Within DFT (r2SCAN), sodium tin bromide (NaSnBr3) (R3c) is found to have an electronic contribution to the dielectric constant of 4.13.

Within hybrid DFT (HSE06), Na2BaMg(CO3)2F2 (P-3m1) is found to have an electronic contribution to the dielectric constant of 2.37, a lowest optical phonon frequency at Γ of -87 1/cm and a highest zone-centre vibrational frequency including the LO shift of 1626 1/cm.

Hg2Si2O5 (C2) was studied in hybrid DFT (HSE06), where its electronic contribution to the dielectric constant equals 2.87, its lowest optical phonon frequency at Γ equals 49 1/cm and its highest zone-centre vibrational frequency including the LO shift equals 1162 1/cm.

ScOCl (Pmmn) was studied in DFT (r2SCAN), where its electronic contribution to the dielectric constant equals 3.47.

TaO2(ClO2) (C2) was studied in DFT (r2SCAN), where its electronic contribution to the dielectric constant equals 4.15.

GeICl (Pnma) was studied in DFT (r2SCAN), where its electronic contribution to the dielectric constant equals 5.54.

BaBr2Cl4 (C2/m) was studied in DFT (r2SCAN), where its electronic contribution to the dielectric constant equals 3.62, its lowest optical phonon frequency at Γ equals 35 1/cm and its highest zone-centre vibrational frequency including the LO shift equals 297 1/cm.

Within DFT (r2SCAN), Sr2Ta2O7 (Cmc21) is found to have an electronic contribution to the dielectric constant of 4.12, a lowest optical phonon frequency at Γ of 22 1/cm, a highest zone-centre vibrational frequency including the LO shift of 879 1/cm and a mean wavenumber of the polar vibrational modes of 32 1/cm.

Y2ZnSe4 (Fd-3m) was studied in DFT (r2SCAN), where its electronic contribution to the dielectric constant equals 6.80.

LaMgCuP2 (P3m1) was studied in DFT (r2SCAN), where its electronic contribution to the dielectric constant equals 12.03, its lowest optical phonon frequency at Γ equals 96 1/cm and its highest zone-centre vibrational frequency including the LO shift equals 403 1/cm.

Na3Sc(BO3)2 (P-3) was studied in DFT (r2SCAN), where its electronic contribution to the dielectric constant equals 2.76, its minimum optical vibrational frequency equals 105 1/cm, its highest zone-centre vibrational frequency including the LO shift equals 1390 1/cm and its dielectric factor 1/ε∞ − 1/ε0 in the Fröhlich coupling equals 0.250.

Within DFT (r2SCAN), RbLiPb2Te3 (R3m) is found to have an electronic contribution to the dielectric constant of 9.27, a lowest optical phonon frequency at Γ of 31 1/cm and a highest zone-centre vibrational frequency including the LO shift of 337 1/cm.

lutetium oxyiodide (LuOI) (C2/m) was studied in DFT (r2SCAN), where its electronic contribution to the dielectric constant equals 4.08.

NdPaO4 (P4/mmm) was studied in DFT (r2SCAN), where its electronic contribution to the dielectric constant equals 5.11, its lowest optical phonon frequency at Γ equals 118 1/cm, its highest zone-centre vibrational frequency including the LO shift equals 621 1/cm and its mean wavenumber of the polar vibrational modes equals 216 1/cm.

Within DFT (r2SCAN), Zr5Ti9S28 (C2/m) is found to have an electronic contribution to the dielectric constant of 12.04.

Within DFT (r2SCAN), lithium thiocyanate (LiSCN) (Pmmn) is found to have an electronic contribution to the dielectric constant of 3.36.

Within DFT (r2SCAN), Ga3IrSeS2 (Cm) is found to have an electronic contribution to the dielectric constant of 10.39.

sodium tetrafluoroaluminate (NaAlF4) (C2) was studied in DFT-PBEsol, where its electronic contribution to the dielectric constant equals 1.78, its lowest optical phonon frequency at Γ equals 59 1/cm, its highest zone-centre vibrational frequency including the LO shift equals 758 1/cm and its dielectric factor 1/ε∞ − 1/ε0 in the Fröhlich coupling equals 0.370.

Within DFT-PBEsol, LiLa2SbO6 (R-3) is found to have an electronic contribution to the dielectric constant of 4.66, a lowest optical phonon frequency at Γ of -40 1/cm and a highest zone-centre vibrational frequency including the LO shift of 674 1/cm.

LiAu(OH)2 (Ibam) was studied in DFT (r2SCAN), where its electronic contribution to the dielectric constant equals 4.13.

Experiment gives CsLiMoO4 (F-43m) an electronic permittivity of 2.47 (from refractive indices by prism coupling, on a single crystal). cesium lithium molybdate (CsLiMoO4) (I-4) was studied in DFT (r2SCAN), where its electronic contribution to the dielectric constant equals 2.58.

Ca2CdSb2 (Cmc21) was studied in DFT (r2SCAN), where its electronic contribution to the dielectric constant equals 10.98.

Within DFT (r2SCAN), BaSi2B2O8 (P-3) is found to have an electronic contribution to the dielectric constant of 2.65, a minimum optical vibrational frequency of 70 1/cm, a highest zone-centre vibrational frequency including the LO shift of 1430 1/cm and a dielectric factor 1/ε∞ − 1/ε0 in the Fröhlich coupling of 0.252.

Within DFT (r2SCAN), NaMgF3 (Pm-3m) is found to have an electronic contribution to the dielectric constant of 1.88.

potassium magnesium phosphate (KMgPO4) (Pna21) was studied in DFT (r2SCAN), where its electronic contribution to the dielectric constant equals 2.29.

Within DFT (r2SCAN), NaSrN (P4/nmm) is found to have an electronic contribution to the dielectric constant of 6.32, a lowest optical phonon frequency at Γ of 55 1/cm, a highest zone-centre vibrational frequency including the LO shift of 428 1/cm, a lowest polar transverse optical phonon frequency ω_TO of 55 1/cm and a birefringence Δn at zero frequency of 6.99.

Na3Pb2Cl7 (Cm) was studied in DFT-PBEsol, where its electronic contribution to the dielectric constant equals 3.63, its lowest optical phonon frequency at Γ equals 28 1/cm, its highest zone-centre vibrational frequency including the LO shift equals 243 1/cm and its mean wavenumber of the polar vibrational modes equals 71 1/cm.

Within DFT (r2SCAN), HfSe2I2 (C2/m) is found to have an electronic contribution to the dielectric constant of 5.89.

When BeTe (F-43m) is measured, the electronic permittivity is 6.9. zinc-blende beryllium telluride was studied in DFT (r2SCAN), where its electronic contribution to the dielectric constant equals 6.88, its lowest optical phonon frequency at Γ equals 455 1/cm, its highest zone-centre vibrational frequency including the LO shift equals 496 1/cm and its dielectric factor 1/ε∞ − 1/ε0 in the Fröhlich coupling equals 0.0231.

KNO (P21/m) was studied in DFT (r2SCAN), where its electronic contribution to the dielectric constant equals 2.40, its lowest optical phonon frequency at Γ equals 52 1/cm and its highest zone-centre vibrational frequency including the LO shift equals 1332 1/cm.

LiSrIBr2 (P63/mmc) was studied in DFT (r2SCAN), where its electronic contribution to the dielectric constant equals 3.10, its lowest optical phonon frequency at Γ equals 35 1/cm, its highest zone-centre vibrational frequency including the LO shift equals 292 1/cm and its mean wavenumber of the polar vibrational modes equals 47 1/cm.

CrThGeO7 (R3m) was studied in DFT (r2SCAN), where its electronic contribution to the dielectric constant equals 2.80, its minimum optical vibrational frequency equals 22 1/cm, its highest zone-centre vibrational frequency including the LO shift equals 1040 1/cm and its Reststrahlen band width (Re ε < 0) within 770–1250 cm⁻¹ equals 34 1/cm.